{"compound": "Ta3S5", "space_group": "P1", "system": "(01-1) surface, ending in half a plane of Ta over 5 S", "method": "r2SCAN", "vacuum work function [eV]": 4.60}
{"compound": "I41/amd TiO2(101) on Pmc21 AlGaN2(100) [wurtzite (11-20)], fit 2", "method": "r2SCAN+rVV10", "work of separation (WoS) [J m⁻²]": 1.33, "minimum distance across the interface d_min [Å]": 1.82, "interface dipole [eV]": -0.197}
{"compound": "Sr2MgAsP", "space_group": "Cmc21", "system": "electrons", "method": "HSE06 + SOC", "thermopower at 900 K for a doping level of 1e+18 cm⁻³ [μV/K]": -576, "thermopower at 900 K for a doping level of 1e+19 cm⁻³ [μV/K]": -380, "thermopower at 900 K for a doping level of 1e+20 cm⁻³ [μV/K]": -201, "thermopower at 900 K for a doping level of 1e+21 cm⁻³ [μV/K]": -91}
{"compound": "In7Bi3", "space_group": "Cmmm", "method": "r2SCAN+rVV10", "Fermi-level density of states [per eV per atom]": 0.46}
{"compound": "Bi4Se5S", "space_group": "C2/m", "system": "electrons", "method": "HSE06 + SOC", "thermopower at 600 K for a doping level of 1e+18 cm⁻³ [μV/K]": -99, "thermopower at 600 K for a doping level of 1e+19 cm⁻³ [μV/K]": -117, "thermopower at 600 K for a doping level of 1e+20 cm⁻³ [μV/K]": -121}
{"compound": "Mn2Fe", "space_group": "I4/mmm", "method": "r2SCAN", "plasma frequency [eV]": 3.25, "rms Fermi velocity ⟨v_F²⟩^(1/2) [×10⁵ m/s]": 2.67, "product of resistivity and mean free path [×10⁻¹⁶ Ω m²]": 13.0, "lowest Drude plasma frequency [eV]": 0.77, "maximum plasma frequency [eV]": 3.95, "ρλ product along the best axis [×10⁻¹⁶ Ω m²]": 8.91}
{"compound": "CrPt6Pb", "space_group": "P4/mmm", "method": "PBEsol+DMFT", "maximum dynamically screened moment of a d shell in the paramagnetic state [μB]": 3.454, "largest equal-time local magnetic moment of any d shell [μB]": 3.703}
{"compound": "PbHgSSe", "space_group": "P3m1", "method": "PBEsol", "remark": "doubtful", "static relative permittivity": 32.1}
{"compound": "diopside (CaMgSi2O6)", "space_group": "C2/c", "method": "r2SCAN0", "calculated E_g^dir [eV]": 8.34}
{"compound": "WMoTe4", "space_group": "Cmm2", "method": "r2SCAN+rVV10", "remark": "doubtful", "directional harmonic mean hole mass ⟨1/m_h*⟩⁻¹ [m_e]": 1.458}
{"compound": "Ga2Te5", "space_group": "I4/m", "system": "+0.75% uniaxial strain along [100]", "method": "MACE-MPA-0 (machine-learned potential)", "lowest optical phonon frequency at Γ (imaginary shown as negative) [1/cm]": 53.74}
{"compound": "scheelite-type BaMoO4", "space_group": "I41/a", "method": "MS2", "remark": "without LO-TO splitting", "ω_max(Γ) [1/cm]": 901, "experiment": "highest zone-centre phonon 892 cm⁻¹ (spontaneous Raman)"}
{"compound": "Ca4Ag3", "space_group": "R-3m", "method": "r2SCAN", "unscreened free-electron (Drude) plasma energy [eV]": 3.79, "lowest unscreened intraband plasma energy over electric-field directions [eV]": 3.63, "energy of the lowest plasmon mode [eV]": 7.33, "−Re(ε)/Im(ε) at a wavelength of 633 nm": 1.8, "fraction of incident sunlight absorbed by an opaque specimen [%]": 28, "T_vis of a 10 nm film [%]": 56}
{"compound": "Sc2Te3", "space_group": "Fddd", "method": "HSE06", "calculated E_g^dir [eV]": 0.60}
{"compound": "Sr2MgSb2", "space_group": "Cmc21", "system": "at 600 K", "method": "r2SCAN+rVV10", "lattice thermal conductivity κ_L [W m-1 K-1]": 1.1, "lattice thermal conductivity without isotope scattering [W m-1 K-1]": 1.1, "lattice thermal conductivity at a grain size of 100 nm [W m-1 K-1]": 0.87, "phonon thermal diffusivity D_ph [mm²/s]": 0.86, "constant-volume heat capacity [MJ/(m³ K)]": 1.22, "anharmonic linewidth/frequency (heat-capacity-weighted, %)": 3.5}
{"compound": "CdZnAlIn3O8", "space_group": "R3m", "method": "Hartree-Fock", "V/N [A^3/atom]": 12.5}